Calculations on Cu5Au3 in No. 65 (P = 3 GPa) with BEEF-vdW yield a calculated band gap Eg of 0.00 eV.
With r²SCAN+U, we obtain for Np3AgTl4O12 in No. 229 a calculated band gap Eg of 0.00 eV.
With HSE06, we obtain for Na4C4P3N in No. 38 a calculated band gap Eg of 3.37 eV.
With r²SCANh, we obtain for Ag5IO6 in R-3c a calculated band gap Eg of 0.97 eV. Experimentally, it has a band gap of 1.4 eV (optical).
Calculations on SrMg5Te6 in C2/m with evGW0@r²SCAN yield a calculated band gap Eg of 2.01 eV.
Calculations on P4N4F8 in No. 14 with HSE06 yield a calculated band gap Eg of 7.11 eV.
Calculations on CrTlNaO4 in No. 11 with HSE06 yield a calculated band gap Eg of 3.80 eV.
With HSE06, we obtain for CoZnO3 in No. 2 a calculated band gap Eg of 2.42 eV.
Calculations on GdH2Cl in R-3m with HSE06 yield a calculated band gap Eg of 2.54 eV.
With HSE06, we obtain for Ga3BN4 in No. 8 a calculated band gap Eg of 3.64 eV.
Calculations on CrPbSeO6 in No. 5 with HSE06 yield a calculated band gap Eg of 1.96 eV.
With HSE06, we obtain for K2Bi2US6 in C2/m a calculated band gap Eg of 2.59 eV.
Calculations on PtRuP in No. 216 with sX-LDA yield a calculated band gap Eg of 0.00 eV.
Calculations on Rb2CoCl4 in Pnma with HSE06 yield a calculated band gap Eg of 4.54 eV.
With HISS, we obtain for TaZrSi in No. 129 a calculated band gap Eg of 0.00 eV.
Calculations on GdNa9Ge4S12 in No. 5 with r2SCAN yield a calculated band gap Eg of 2.57 eV.
With r2SCAN, we obtain for Sr2Pt2Ge in Fdd2 a calculated band gap Eg of 0.00 eV.
Calculations on Ba4TeSe2S in Imma with r²SCAN+rVV10 yield a calculated band gap Eg of 2.11 eV.
With HSE06, we obtain for GeO2 in No. 15 a calculated band gap Eg of 5.47 eV. Experimentally, GeO2 (rutile, P42/mnm) has a band gap of 4.68 eV.
With HSE06, we obtain for MgYbF4 in No. 15 a calculated band gap Eg of 2.12 eV.
With HSE06, we obtain for spinel Mg2GeO4 a calculated band gap Eg of 5.22 eV. When Mg2GeO4 (spinel, Fd-3m) is measured, the optical gap is 5.1 eV (film, spectroscopic ellipsometry).
With HISS, we obtain for Zn7S3Te4 in Imm2 a calculated band gap Eg of 1.96 eV.
Calculations on PbZnSn2Se4 in C2/m (on the lattice of PbCdSn2Se4) with HISS+SOC yield a calculated band gap Eg of 0.60 eV.
Calculations on NbYCa2O6 in No. 14 with evGW0 yield a calculated band gap Eg of 5.94 eV.
Calculations on MoCa2Na3O6 in No. 12 with HSE06 yield a calculated band gap Eg of 2.06 eV.
With HSE06, we obtain for H4Si9O16 in No. 82 a calculated band gap Eg of 7.99 eV.
With HSE06, we obtain for Pu2K3SbTe6 in No. 12 a calculated band gap Eg of 1.96 eV.
With DD-RSH-CAM with spin-orbit coupling, we obtain for PaCsO3 in No. 221 a calculated band gap Eg of 5.74 eV.
Calculations on Al4PAsSb2 in R3m (+3.6% shear strain between [1-100] and [11-20]) with CAM-B3LYP+SOC yield a calculated band gap Eg of 3.54 eV.
Calculations on Hf2SiGeO8 in No. 119 with HSE06 yield a calculated band gap Eg of 6.88 eV.
With HSE06, we obtain for LiMgFeO3 in Imm2 a calculated band gap Eg of 3.42 eV.
With GW (G0W0@HSE06), we obtain for LiAgCrO4 in I-4 (+3.6% uniaxial strain along [001]) a calculated band gap Eg of 4.71 eV.